According to r2SCAN meta-GGA, Sc3BeB3S in P3m1, #156 has a volume of 12.5 Å³ per atom.
According to DFT (PBEsol), W2Mo4AlGa in P1, #1 has a volume of 15.0 Å³ per atom.
According to r2SCAN meta-GGA, Sr2MgNiIn6 in P-3m1, #164 has a volume of 26.3 Å³ per atom.
According to DFT-LDA, GeNb3C3Sn in Amm2 has a volume of 16.1 Å³ per atom.
According to r2SCAN meta-GGA, Fr2PuF6 in P-3m1, #164 has a volume of 21.8 Å³ per atom.
At the PET-OMAD-S (machine-learned potential) level, Cu2HgGeSe2Te2 in Fmm2 (-0.8% biaxial strain in the (010) plane) shows a volume of 25.1 Å³ per atom.
According to r2SCAN+D3(BJ), Ti6Al2O in P-3m1, #164 has a volume of 14.7 Å³ per atom.
According to r2SCAN+rVV10, ZrSeS2 in P2_1/m, #11 has a volume of 22.3 Å³ per atom.
At the r2SCAN+rVV10 level, TiIrS4 in P2/m shows a volume of 18.2 Å³ per atom.
At the r2SCAN meta-GGA level, Zr3Mo2Co2Si2 in Pnma shows a volume of 15.9 Å³ per atom.
At the r2SCAN+U level, Ga4VO8 in C2/m shows a volume of 11.0 Å³ per atom.
According to B3LYP+SOC, BaAl2O4 in P6322 (-0.75% uniaxial strain along [1-100]) has a volume of 15.2 Å³ per atom. Measurements on unstrained BaAl2O4 (P6322) find a volume of 14.82 Å³/atom (diffraction).
At the vdW-DF-cx level, ThSi2 in P6/mmm, #191 shows a volume of 20.1 Å³ per atom. Experiment gives ThSi2 (P6/mmm) a volume of 20.38 Å³/atom (diffraction).
At the DFT (PBEsol) level, InGaS2Se in Cm, #8 shows a volume of 24.3 Å³ per atom.
At the optB88-vdW level, CdBi3N in Pm-3m, #221 shows a volume of 26.1 Å³ per atom.
According to r2SCAN+rVV10, C24H40N2Si2 in P-1, #2 has a volume of 8.9 Å³ per atom.
At the r2SCAN meta-GGA level, BaPtAgSn2 in P4/nmm, #129 shows a volume of 25.4 Å³ per atom.
According to r2SCAN meta-GGA, Sr2Ni2Si5Ge in Amm2, #38 (at 4 GPa) has a volume of 16.7 Å³ per atom.
According to r2SCAN meta-GGA, Na2PtRh2Se6 in C2/m has a volume of 22.4 Å³ per atom.
At the r2SCAN meta-GGA level, BaPdAuSn2 in P4/nmm, #129 shows a volume of 25.5 Å³ per atom.
At the r2SCAN meta-GGA level, V2MoO8 in Cm, #8 shows a volume of 13.3 Å³ per atom. Experimentally, V2MoO8 (Cmm2) has a volume of 13.18 Å³/atom (diffraction).
According to r2SCAN meta-GGA, YFe4Sb2 in P4_2/mnm, #136 has a volume of 17.7 Å³ per atom.
At the r2SCAN+rVV10 level, Li3BiMg2O6 in C2/m, #12 shows a volume of 9.8 Å³ per atom.
At the r2SCAN meta-GGA level, La3Pd2Cu in P4/mmm shows a volume of 24.6 Å³ per atom.
According to DFT (PBEsol), ZnGa2SiN4 in I-42m has a volume of 10.8 Å³ per atom.
According to r2SCAN meta-GGA, Ag3Au3In in Cm has a volume of 18.0 Å³ per atom.
At the HSE06 hybrid DFT level, V8Pd in I4/mmm shows a volume of 13.2 Å³ per atom.
At the DFT (PBEsol) level, Nb3Ir in Pm-3n (+1% biaxial strain in the (001) plane) shows a volume of 16.9 Å³ per atom. In experiments on unstrained Nb3Ir (Pm-3n), the volume is 16.89 Å³/atom (diffraction).
According to r2SCAN+D3(BJ), wurtzite CdTe has a volume of 34.3 Å³ per atom. Measurements on CdTe (F-43m) find a volume of 34.01 Å³/atom (diffraction).
At the PET-MAD-S 1.6+D3(BJ) (machine-learned potential) level, TeCl4 in I4_1/amd, #141 shows a volume of 29.5 Å³ per atom. Experiment gives TeCl4 (C2/c) a volume of 29.59 Å³/atom (173 K, diffraction).
According to r2SCAN meta-GGA, CaLaIr in Pnma, #62 has a volume of 26.8 Å³ per atom.
According to HSE06 hybrid DFT, TiRhAgSn in F-43m has a volume of 16.6 Å³ per atom.